Ruddlesden-Popper Ca₃Ti₂O₇ by r2SCAN+rVV10 => ΔE_f -3.46 eV per atom; vs measured: formation enthalpy -3999.1 kJ/mol (298 K)
BaMnAs2 (P21/m) by DFT (r2SCAN) => mass density 5.53 g/cm3, energy relative to competing phases 26 meV/atom, atomization energy per atom 3.71 eV per atom, electronic density of states at the Fermi level N(E_F) 0.10 per eV per atom
CsSrI₃ (Cmcm, No. 63) by DD-RSH-CAM with spin-orbit coupling => calculated band-gap energy 5.79 eV
Ti3Tc2Si3C (P63/mcm) by DFT (r2SCAN) => net spin moment 0.00 μ_B/atom
Mn2AlGeTe6 (R3) by DFT (r2SCAN) => volume 29.0 Å³ per atom
Sn₂VWO₆ (P1, No. 1) by r2SCAN+rVV10 => net spin moment 0.00 μ_B/atom
ScVO₂(SeO₃)₂ (P2₁/c, No. 14) by r2SCAN+rVV10 => net spin moment 0.00 μ_B/atom
KAlF₄ (Cm, No. 8) by DFT (r2SCAN) => mass density 2.86 g/cm3, energy relative to competing phases 18 meV/atom, atomization energy per atom 4.96 eV per atom
Ta2VMoC2 (P3m1) by MACE-MPA-0 (machine-learned potential) => bulk modulus 283 GPa
Zr₆PbSn (Pm3̄, No. 200) by DFT (PBEsol) => mass density 8.30 g/cm3, electronic density of states at the Fermi level N(E_F) 1.61 per eV per atom
B₂AsSb (R3m, No. 160), +1.5% uniaxial strain along [0001] by DFT-LDA => hole eff. mass (directional harmonic avg.) 0.238 m0, strain energy E_s 3.062 meV/atom, σ (uniaxial, tension positive) 4.219 GPa
CuRu₃ (P4/mmm, No. 123) by DFT (PBE) => ΔE_f 0.23 eV per atom
MgPdF6 (R-3), temperature: 300 by Boltzmann equation in PET-MAD, on a structure that the potential relaxed and DFT didn't => ratio of coherences' conductivity κ_C to total lattice thermal conductivity at 300 K (Boltzmann equation, machine-learned force field) 3 %, proportion of heat-carrying phonon scattering due to 4-phonon interactions at 300 K (Peierls-Boltzmann equation, machine-learning force field) 8 %, MFP below which phonons contribute 50% of κ_lat at 300 K (ML potential, BTE) 36.8 nm
NaCaBi (P6₃/mmc, No. 194), temperature: 300, doping: 20 by DFT (r2SCAN) => calculated E_g with SOC (negative values indicate band overlap) 0.23 eV
Sr₂PbSe₃ (P4/mmm, No. 123) by r2SCAN+rVV10 => mass density 5.72 g/cm3, energy relative to competing phases 0 meV/atom, atomization energy per atom 4.33 eV per atom
BiAlF₆ (R3̄m, No. 166) by DFT (r2SCAN) => volume 11.1 Å³ per atom
Li₂HfN₂ (P3̄m1, No. 164) by DFT (r2SCAN) => mass density 7.41 g/cm3, energy relative to competing phases -111 meV/atom, atomization energy per atom 5.18 eV per atom
HfWRuC (P-6m2) by DFT (PBEsol) => volume 13.6 Å³ per atom
Ba₂ScPaO₆ (I4/m, No. 87) by DFT (r2SCAN) => mass density 6.88 g/cm3, energy relative to competing phases -63 meV/atom, atomization energy per atom 6.80 eV per atom
ScNi₃B (Pm3̄m, No. 221) by DFT (r2SCAN) => net spin moment 0.00 μ_B/atom
La₃MgAlSe₇ (P6₃, No. 173) by DFT (r2SCAN) => reflectivity at 58.4 nm (TDDFT) 3.3 %, reflectivity at 30.4 nm (TDDFT) 0.43 %, 1/α at 58.4 nm (TDDFT) 15.5 nm, 1/α at 30.4 nm (TDDFT) 79.9 nm, ratio of the absorption depth at 30.4 nm to that at 58.4 nm 5.2
Sc2Hf3Ti7N12 (P4/mmm) by DFT (r2SCAN) => lowest principal plasma energy 5.23 eV, solar absorptivity of a planar surface 27 %, −ε_1/ε_2 at 633 nm 3.07, spectral reflectance at 633 nm 82 %, reflectance contrast between polarisations at 633 nm 9 points, plasma frequency anisotropy ω_p,mid/ω_p,max along the principal axes 1
RuZn₂H₆ (Fm3̄m, No. 225) by DFT (r2SCAN) => net spin moment 0.00 μ_B/atom
EuNbO4 (C2/c) by DFT (r2SCAN) => calculated direct gap E_g^dir 0.64 eV; vs measured: band gap 4.73 eV (monoclinic fergusonite, powder, UV-vis diffuse reflectance)
Sr4CdGe3 (Pmm2) by DFT (r2SCAN) => mass density 4.62 g/cm3, energy relative to competing phases 35 meV/atom, atomization energy per atom 3.10 eV per atom, electronic density of states at the Fermi level N(E_F) 0.33 per eV per atom
CsLi₂GdI₆ (R3̄, No. 148) by DFT (PBE) => mass density 3.77 g/cm3, energy relative to competing phases 14 meV/atom, atomization energy per atom 2.94 eV per atom
rocksalt NaBr (Fm3̄m, No. 225) by DFT (r2SCAN) => mass density 3.25 g/cm3, atomization energy per atom 3.01 eV per atom; vs measured: density 3.2 g/cm³ (single crystal, 293 K), cohesive energy 138.6 kcal/mol
B6P (R-3m), +1.2% biaxial strain in the (0001) plane by PET-OMat-S (machine-learned potential) => volume 8.9 Å³ per atom
AgCuNiSn (110) (F4̄3m, No. 216), 6.7 Å film by DFT (r2SCAN) => vacuum work function 4.62 eV
Li₃Ru₅Si₂ (R3̄m, No. 166) by DFT (r2SCAN) => mass density 8.04 g/cm3, atomization energy per atom 4.68 eV per atom, electronic density of states at the Fermi level N(E_F) 0.94 per eV per atom
TiCuAl (I4mm, No. 107) by DFT-LDA => lowest optical-branch frequency at the BZ center (negative for an imaginary mode) 191.1 1/cm
NaTi₂CO₂ (P3̄m1, No. 164) by DFT (PBEsol) => electrical resistivity at 300 K 24.6 uOhm cm